Simulation summary

At the r2SCAN level, Zr2PtPdSi2 (Pmn21) shows a lowest Γ-point phonon frequency excluding acoustic modes (imaginary reported as negative) of 85.53 cm⁻¹, a mean linear expansion coefficient α at 300 K of 8.028 ppm/°C, a Grüneisen constant γ at 300 K of 1.938, a Cp (300 K) of 137.34 J/(mol K) and an entropy at 298.15 K of 171.06 J/(mol K). According to PET-OMAD-S (machine-learned potential), NiAl3 (nickel trialuminide) (Pmmm) has a lowest Γ-point phonon frequency excluding acoustic modes (imaginary reported as negative) of 156.8 cm⁻¹, a mean linear expansion coefficient α at 300 K of 20.32 ppm/°C, a Grüneisen constant γ at 300 K of 2.622, a Cp (300 K) of 93.76 J/(mol K) and an entropy at 298.15 K of 107.08 J/(mol K). When NiAl3 (orthorhombic, Pnma) is measured, the standard entropy is 110.7 J/(mol K) (298 K). At the r2SCAN level, AuPtPd (C2/m) shows a distance to the convex hull of 54 meV atom⁻¹, a cohesive energy of 4.42 eV per atom, a density of states at the Fermi level of 0.91 per eV per atom, a band value of the electronic specific heat coefficient of 6.45 mJ/(mol K²), a crystallographic density D_x of 17.39 g/cm^3 and a ΔH_f (incl. SOC) of -0.033 eV per atom. At the r2SCAN level, Ga5Cu6Sr3 (Immm) shows a distance to the convex hull of 70 meV atom⁻¹, a cohesive energy of 3.34 eV per atom, a density of states at the Fermi level of 0.40 per eV per atom, a band value of the electronic specific heat coefficient of 13.3 mJ/(mol K²) and a crystallographic density D_x of 6.19 g/cm^3. According to r2SCAN, U2MnC3 (Immm) has a distance to the convex hull of 0.0 meV atom⁻¹, a cohesive energy of 6.42 eV per atom, a density of states at the Fermi level of 0.57 per eV per atom, a band value of the electronic specific heat coefficient of 8.04 mJ/(mol K²), a crystallographic density D_x of 11.8 g/cm^3 and a ΔH_f (incl. SOC) of -0.307 eV per atom. According to r2SCAN, Sn3Pd4La2Ge (P-4m2) has a distance to the convex hull of 24 meV atom⁻¹, a cohesive energy of 4.64 eV per atom, a density of states at the Fermi level of 0.54 per eV per atom, a band value of the electronic specific heat coefficient of 12.8 mJ/(mol K²), a crystallographic density D_x of 8.53 g/cm^3 and a ΔH_f (incl. SOC) of -0.841 eV per atom. At the PBEsol+DMFT level, Fe2LaSi(11-20) (R3m) (5.9 Å film) shows an electronic specific heat coefficient of 66.00 mJ/(mol K²). According to PBEsol+DMFT, RuKO3 (Pm-3m) has an electronic specific heat coefficient of 13.670 mJ/(mol K²). At the r2SCAN+rVV10 level, Ba6TeS4 (Cmcm) shows a constant-volume heat capacity at 50 K of 130 J/(mol K), a constant-volume heat capacity at 100 K of 212 J/(mol K), a constant-volume heat capacity at 200 K of 255 J/(mol K), a constant-volume heat capacity at 298 K of 265 J/(mol K), a constant-volume heat capacity at 600 K of 272 J/(mol K) and a constant-volume heat capacity at 1000 K of 274 J/(mol K). At the r2SCAN level, Nb4InB2As (P-6m2) shows a distance to the convex hull of 54 meV atom⁻¹, a cohesive energy of 6.05 eV per atom, a density of states at the Fermi level of 0.28 per eV per atom, a band value of the electronic specific heat coefficient of 5.20 mJ/(mol K²) and a crystallographic density D_x of 7.68 g/cm^3. According to r2SCAN+rVV10, VTi4Te8 (R-3m) has a distance to the convex hull of 61 meV atom⁻¹, a cohesive energy of 4.20 eV per atom, a density of states at the Fermi level of 0.51 per eV per atom, a band value of the electronic specific heat coefficient of 15.6 mJ/(mol K²), a crystallographic density D_x of 6.08 g/cm^3 and a ΔH_f (incl. SOC) of -0.757 eV per atom. According to r2SCAN+rVV10, amorphous boron-carbon-hydrogen (33 at.% B, 42 at.% C and 25 at.% H, 2.004 g/cm3) (remark: a learned potential made the glass) has a vibrational contribution to the entropy at 300 K of 0.724 k_B per atom and a vibrational zero-point energy of 180 meV atom⁻¹. According to r2SCAN, Ir4Fe (I4/m) has a distance to the convex hull of 19 meV atom⁻¹, a cohesive energy of 6.71 eV per atom, a density of states at the Fermi level of 0.74 per eV per atom, a band value of the electronic specific heat coefficient of 8.70 mJ/(mol K²), a crystallographic density D_x of 19.76 g/cm^3 and a ΔH_f (incl. SOC) of -0.081 eV per atom. At the PBEsol+DMFT level, the (100) surface of CaNi4Sb2 (P42/mnm) (3.8 Å film) shows an electronic specific heat coefficient of 28.812 mJ/(mol K²). At the r2SCAN+rVV10 level, Th2PbRb2Te6 (C2/m) shows a constant-volume heat capacity at 50 K of 174 J/(mol K), a constant-volume heat capacity at 100 K of 240 J/(mol K), a constant-volume heat capacity at 200 K of 265 J/(mol K), a constant-volume heat capacity at 298 K of 271 J/(mol K), a constant-volume heat capacity at 600 K of 273 J/(mol K) and a constant-volume heat capacity at 1000 K of 274 J/(mol K). According to r2SCAN, Co3As (Cmcm) has a distance to the convex hull of 137 meV atom⁻¹, a cohesive energy of 4.23 eV per atom, a density of states at the Fermi level of 0.52 per eV per atom, a band value of the electronic specific heat coefficient of 4.92 mJ/(mol K²) and a crystallographic density D_x of 8.68 g/cm^3. According to PBEsol, quasi-harmonic to first order, at constant pressure, with the electrons' part, if any, B2 CoFe (Pm-3m) has a C_p at 300 K (PBEsol) of 46.8 J/(mol K). According to r2SCAN, InRuZr2 (P2/m) has a distance to the convex hull of 93 meV atom⁻¹, a cohesive energy of 5.50 eV per atom, a density of states at the Fermi level of 0.69 per eV per atom, a band value of the electronic specific heat coefficient of 6.48 mJ/(mol K²) and a crystallographic density D_x of 8.29 g/cm^3. According to r2SCAN, Ti3ZnSr4O12 (Im-3m) has a distance to the convex hull of 78 meV atom⁻¹, a cohesive energy of 5.83 eV per atom, a density of states at the Fermi level of 0.33 per eV per atom, a band value of the electronic specific heat coefficient of 15.8 mJ/(mol K²) and a crystallographic density D_x of 5.18 g/cm^3. At the PBEsol+DMFT level, AlMn5Nb4(110) (P4/mmm) (4.3 Å film) shows an electronic specific heat coefficient of 117.0 mJ/(mol K²). At the r2SCAN level, SnTa6Sb (Pm-3) shows a distance to the convex hull of 0.0 meV atom⁻¹, a cohesive energy of 6.82 eV per atom, a density of states at the Fermi level of 0.74 per eV per atom, a band value of the electronic specific heat coefficient of 14.00 mJ/(mol K²), a crystallographic density D_x of 14.95 g/cm^3 and a ΔH_f (incl. SOC) of -0.139 eV per atom. According to r2SCAN, Sr4Cu2O7 (P21/c) has a S_vib(50 K) of 18 J/(mol K), a S_vib(100 K) of 79 J/(mol K), a S_vib(200 K) of 204 J/(mol K), a S_vib(298 K) of 304 J/(mol K), a S_vib(600 K) of 510 J/(mol K) and a S_vib(1000 K) of 670 J/(mol K). At the PBEsol+DMFT level, In2RhV5 (P-4m2) (+4.5% shear strain between [100] and [001]) shows an electronic specific heat coefficient of 13.080 mJ/(mol K²). At the r2SCAN level, SnScBa2O6 (Fm-3m) shows a lowest Γ-point phonon frequency excluding acoustic modes (imaginary reported as negative) of 109.4 cm⁻¹, a mean linear expansion coefficient α at 300 K of 8.412 ppm/°C, a Grüneisen constant γ at 300 K of 1.456, a Cp (300 K) of 216.0 J/(mol K) and an entropy at 298.15 K of 249.5 J/(mol K). At the r2SCAN level, Co2Eu2GeC (Immm) shows a distance to the convex hull of 62 meV atom⁻¹, a cohesive energy of 4.53 eV per atom, a density of states at the Fermi level of 0.74 per eV per atom, a band value of the electronic specific heat coefficient of 10.44 mJ/(mol K²) and a crystallographic density D_x of 7.64 g/cm^3. At the r2SCAN level, Al2Au4MgLa (R-3m) shows a distance to the convex hull of 77 meV atom⁻¹, a cohesive energy of 3.97 eV per atom, a density of states at the Fermi level of 0.41 per eV per atom, a band value of the electronic specific heat coefficient of 7.68 mJ/(mol K²), a crystallographic density D_x of 10.63 g/cm^3 and a ΔH_f (incl. SOC) of -0.670 eV per atom. At the r2SCAN+U, harmonic level, MnCdO2 (R-3m) (element: O) shows a r2SCAN+U most negative phonon frequency (0 if no imaginary modes) of 0 cm⁻¹, a maximum phonon frequency (r2SCAN+U) of 495 cm⁻¹, an average phonon frequency (r2SCAN+U) of 243 cm⁻¹, an ω_upper/ω_lower of the lowest-lying phonon gap (r2SCAN+U, 1 if none) of 1, a zero-point energy (r2SCAN+U) of 45.1 meV atom⁻¹ and a S_vib (298 K, r2SCAN+U) of 103.2 J/(mol K). At the r2SCAN+rVV10 level, amorphous Nb0.61Si0.39O2.3 (remark: a learned potential made the glass; the cells have voids) shows a vibrational contribution to the entropy at 300 K of 2.14 k_B per atom and a vibrational zero-point energy of 83.6 meV atom⁻¹. According to PBEsol+DMFT at 600 K with a fixed double counting, AlCoSi (Pnma) has a magnetic-ion share of the DMFT DOS at the gap edge where that share is smaller (0 if gapless or if a wide band sets the gap) of 0.00 % and an electronic heat capacity coefficient by DMFT of 4.92 mJ/(mol K²). According to PBEsol+DMFT, NiSe2 (nickel diselenide) (Pbca) (on the lattice of PdSe2) has an electronic specific heat coefficient of 9.219 mJ/(mol K²). When unstrained NiSe2 (Pa-3) is measured, the Sommerfeld coefficient is 8.49 mJ/(mol K²) (by heat capacity). At the PET-MAD, harmonic, on a structure that the potential relaxed and DFT didn't level, Zn4BaO5 (Pmn21) shows an upper edge divided by lower edge of the lowest-frequency gap in the phonon spectrum computed with a machine-learning force field (1 without a gap) of 1.08, a vibrational zero-point energy calculated with a machine learning force field of 53.8 meV atom⁻¹ and a vibrational entropy at 298 K from a machine-learning potential of 241 J/(mol K). According to r2SCAN, L12 LaPd3 (Pm-3m) has a S_vib(50 K) of 24.4 J/(mol K), a S_vib(100 K) of 70.8 J/(mol K), a S_vib(200 K) of 132.4 J/(mol K), a S_vib(298 K) of 170.8 J/(mol K), a S_vib(600 K) of 240.0 J/(mol K) and a S_vib(1000 K) of 290.8 J/(mol K).